DFT results

* Ag3Pt in I4/mmm, No. 139: HSE06 density of states within about 0.2 eV of the Fermi level 0.230 states/eV per atom, mean Fermi velocity 11.92 10⁵ m/s
* CdScSe2 in R-3m, No. 166: PBEsol lowest optical phonon at the zone centre (negative if imaginary) 65.38 cm⁻¹
* Hf2ZrO in Pnna, No. 52: r2SCAN states at Fermi level with spin-orbit coupling 0.42 per eV per atom, cohesive energy with spin-orbit coupling 6.59 eV/atom
* LiSrGaN2 in C2/m: r2SCAN rms displacement at 298 K (Ga, a) 0.068 Å, rms displacement at 298 K (Ga, b) 0.067 Å, rms displacement at 298 K (Ga, c) 0.068 Å, rms displacement at 298 K (N, a) 0.077 Å, rms displacement at 298 K (N, b) 0.083 Å, rms displacement at 298 K (N, c) 0.079 Å
* CaHfSe3 in P63/mmc, No. 194: r²SCAN+rVV10 electrons per atom (filled shells, Hf 5d) 2.8, electrons per atom (filled shells, Se 4p) 4.8, band centre from the Fermi level (filled shells, Se 4p) -2.82 eV
* Ta5Cu in C2/m, No. 12: r2SCAN mean Bader basin volume (Ta) 17.4 Å³, mean Bader basin volume (Cu) 15.5 Å³
* SrLa2Al2 in Cmmm, No. 65: PBEsol density of states within about 0.2 eV of the Fermi level 1.267 states/eV per atom, shear modulus (Hill average) 16.75 GPa, Young's modulus (Hill average) 41.93 GPa, Drude plasma energy (mean over directions) 2.588 eV, resistivity times mean free path, ρλ (mean over directions) 21.63 10⁻¹⁶ Ω m², Poisson's ratio (Hill average) 0.251
* LiMn2O4 in C2/m, No. 12: HSE06 theoretical band gap 2.1 eV; vs experiment: LiMn2O4 (Fd-3m): band gap = 1.2 eV